First-principles data

formula & symmetry & case & expt. & theory & remark & result \\
\hline
β-WSi$_2$ & - & iridium on the tungsten site (Ir$_\text{W}$), on 1 of 9 sublattice sites & - & HSE & - & computed energy of the lowest unoccupied state relative to the highest occupied state 0.000 eV \\
CuAlSeS & Cm & - & - & MS-B86bl & - & computed bandgap energy 0.00 eV \\
LaPtCuIn$_5$ & Imm2 & - & - & r²SCAN & - & optical reflectivity R at 450 nm 62 %; optical reflectivity R at 550 nm 65 %; optical reflectivity R at 633 nm 65 %; optical reflectivity R at 650 nm 65 % \\
SrCu$_2$As$_2$ & I4/mmm & - & - & r²SCAN & - & magnitude of C$_Q$(Cu) 0.672 MHz; position of the highest-frequency peak in the copper NQR spectrum 0.336 MHz; principal EFG component V$_{zz}$ at the As site 17.4 ×10²¹ V/m²; (V$_{xx}$ − V$_{yy}$)/V$_{zz}$ at the As site 0.00; magnitude of C$_Q$(As) 131 MHz; position of the highest-frequency peak in the arsenic NQR spectrum 65.5 MHz \\
In$_2$ScTi$_5$Ag$_4$ & I4/mmm & - & - & SevenNet-0 (machine-learned potential) & doubtful: the cell and its end members may not have kept one structure & mixing energy relative to InSc$_3$Ag$_2$ and InTi$_3$Ag$_2$ in the P4/mmm structure 22.70 meV atom⁻¹ \\
PbS & P2$_1$/m & - & PbS (Fm-3m): pressure slope of the gap = -91.5 meV/GPa (conduction minimum at L), bulk modulus = 52.9 GPa & r²SCAN+rVV10 & - & dE_g/dP -130 meV/GPa; computed bandgap volume deformation potential α$_V$ 3.36 eV; computed a$_V$ (lowest direct gap) 3.08 eV; bulk modulus 25.9 GPa \\
ZrB$_{12}$ & Fm$\bar{3}$m & - & - & rev-vdW-DF2 & - & heat of formation -0.24 eV atom⁻¹ \\
Ca$_2$NiPt$_4$Si$_3$ & P$\bar{4}$m2 & - & - & r²SCAN & - & local magnetic moment on Ni 0.36 Bohr magnetons \\
Pd$_9$GaSb$_2$ & P4/mmm & - & - & r²SCAN & - & principal EFG component V$_{zz}$ at the Ga site 0.00 ×10²¹ V/m²; principal EFG component V$_{zz}$ at the Sb site 2.22 ×10²¹ V/m²; (V$_{xx}$ − V$_{yy}$)/V$_{zz}$ at the Sb site 0.00; magnitude of C$_Q$(Sb) 29.2 MHz; position of the highest-frequency peak in the antimony NQR spectrum 8.75 MHz \\
Li$_2$CaI$_4$ & Cmmm & (110) facet & - & r²SCAN+rVV10 & may be polar & specific surface energy 0.51 J/m² \\
In2Ga2PAs3 & Pm & Mg substituting for Ga (next to 3 As and 1 P), 12.5% Mg & - & PBEsol+D3(BJ) & - & computed energy of the lowest unoccupied state relative to the highest occupied state 0.000 eV \\
VP$_4$O$_{12}$ & C2/c & - & - & HSE & - & maximum absolute local magnetic moment on V (atomic-sphere integration) 0.81 Bohr magnetons \\